{"formula": "defect chalcopyrite HgAl2Se4", "sg": "I-4", "xc": "r2SCAN+rVV10", "electron large-polaron effective mass [m_0]": 0.222, "electron Fröhlich coupling constant α": 0.75, "binding energy of the large electron polaron [meV]": 16.7}
{"formula": "K2PdP2", "sg": "Cmcm", "xc": "r2SCAN+rVV10", "ρ [g/cm3]": 3.19, "formation energy with respect to competing phases [meV atom⁻¹]": -64, "cohesive energy [eV per atom]": 3.30, "experimental value": "density 3.142 g/cm³ (K2PdAs2 type, X-ray)"}
{"formula": "cubic ZnNiMgGe", "sg": "F4̄3m", "xc": "r2SCAN", "atomic volume [Å3/atom]": 14.2}
{"formula": "alpha′-InAg₃", "sg": "Pm3̄m", "case": "pressurized to 7.5 GPa", "xc": "PBEsol", "remark": "doubtful", "electronic DOS in a window of about ±0.2 eV centered on the Fermi energy [states/eV per atom]": 0.275}
{"formula": "tetragonal InNbZr₂", "sg": "P4/mmm", "xc": "r2SCAN+rVV10", "calculated Eg [eV]": 0.00}
{"formula": "BaAlSiH", "sg": "P3m1", "xc": "r2SCAN", "ρ [g/cm3]": 3.79, "formation energy with respect to competing phases [meV atom⁻¹]": -75, "cohesive energy [eV per atom]": 3.70}
{"formula": "ScTeCl", "sg": "P42/mmc", "xc": "r2SCAN", "high-frequency dielectric constant ε∞": 6.36}
{"formula": "orthorhombic Cd₂NiY₆", "sg": "Immm", "xc": "the learned potential PET-OMATPES, at its own relaxed structure and not DFT's", "MLIP-relaxed volume [Å3/atom]": 27.56, "E_f (MLIP energies, MLIP-relaxed geometries) [eV per atom]": -0.255, "formation energy with respect to competing phases, with relaxations and energies from the same ML interatomic potential [meV atom⁻¹]": 58}
{"formula": "tetragonal Zn₃Ni", "sg": "P4/mmm", "xc": "PBE", "electronic DOS in a window of about ±0.2 eV centered on the Fermi energy [states/eV per atom]": 0.362, "⟨vF⟩ [10⁵ m/s]": 6.627}
{"formula": "trigonal Bi₂PbO₆", "sg": "P3̄1m", "xc": "HSE06", "calculated Eg (direct) [eV]": 1.81}
{"formula": "tetragonal Ti₄Ca₃F₂₂", "sg": "P4̄", "xc": "a learned potential, on a structure that the potential relaxed and DFT didn't", "V_MLIP (MLIP-relaxed geometry, not DFT-relaxed) [Å3/atom]": 16.95, "E_f (MLIP energy and geometry, not DFT-relaxed) [eV per atom]": -3.621, "MLP-predicted formation energy with respect to competing phases for a structure relaxed by the MLP only, without DFT [meV atom⁻¹]": 134}
{"formula": "tetragonal Cd₂SSe", "sg": "P4̄m2", "case": "under biaxial strain of -1.6% in the (001) plane", "xc": "PBEsol", "mh* (harmonic average over directions) [m_0]": 0.181, "polycrystalline shear modulus in the Voigt-Reuss-Hill approximation [GPa]": 15.75, "Young's modulus (Voigt–Reuss–Hill average) [GPa]": 43.39, "elastic stiffness coefficient c11 [GPa]": 84.97, "elastic stiffness coefficient c12 [GPa]": 36.72}
{"formula": "B1 magnesium selenide", "xc": "PBE+D3", "atomic volume [Å3/atom]": 20.4}
{"formula": "tetragonal AlB₂N₃", "sg": "I4̄m2", "case": "under biaxial strain of +0.8% in the (001) plane", "xc": "MACE-MPA-0+D3(BJ) (machine-learned potential)", "atomic volume [Å3/atom]": 7.3}
{"formula": "trigonal bismuth oxyselenide", "sg": "P3̄", "xc": "r2SCAN", "high-frequency dielectric constant ε∞": 9.10, "wavenumber of the lowest optical phonon at the Γ point [cm-1]": 37, "wavenumber of the highest vibrational mode at the Brillouin zone center with TO–LO splitting [cm-1]": 540, "average polar-mode frequency ⟨ω⟩ [cm-1]": 43, "experimental value": "Bi2O2Se (I4/mmm): electronic permittivity 13.3 (single crystal, in the basal plane, infrared reflectivity fit)"}
{"formula": "orthorhombic Mo₂TaNb", "sg": "Cmmm", "xc": "PET-OMAD-S (machine-learned potential)", "remark": "without LO-TO splitting", "highest optical phonon frequency at Γ [cm-1]": 230}
{"formula": "monoclinic CoNaGeO₄", "sg": "P2/m", "case": "non-spin-polarized", "xc": "r2SCAN", "ρ [g/cm3]": 4.77, "cohesive energy [eV per atom]": 4.74}
{"formula": "hexagonal Be₃Pt₂Dy", "sg": "P6/mmm", "xc": "r2SCAN", "formation energy with respect to competing phases [meV atom⁻¹]": 85, "total density of states (TDOS) at EF [per eV per atom]": 0.32}
{"formula": "NaTaXe2Cl6", "sg": "Fm-3m", "xc": "r2SCAN+rVV10", "calculated Eg (direct) [eV]": 3.02}
{"formula": "LiGe2N3", "sg": "Cmc21", "xc": "the RPA on the volume (on PBEsol's orbitals)", "V0 (RPA) [Å3/atom]": 11.07}
{"formula": "trigonal NaSiO", "sg": "P3̄m1", "xc": "HSE06", "calculated Eg (direct) [eV]": 0.14}
{"formula": "orthorhombic Cu₈KSe₈", "sg": "Cmmm", "case": "wavelength: 633, thickness: 10", "xc": "r2SCAN", "a* value": 25, "b* value": -19, "C*ab": 32, "solar absorptance αs (flat surface) [%]": 51, "daylight transmittance at a film thickness of 10 nm [%]": 85, "energy width of the hyperbolic regime [eV]": 0.21}
{"formula": "hexagonal VTaN₂", "sg": "P6̄m2", "xc": "r2SCAN", "wavenumber of the lowest-lying optical phonon at the Brillouin zone centre (negative if imaginary) [cm-1]": 223.6}
{"formula": "monoclinic Lu₃O₄F", "sg": "C2/c", "xc": "r2SCAN", "magnetization M [μB per atom]": 0.00}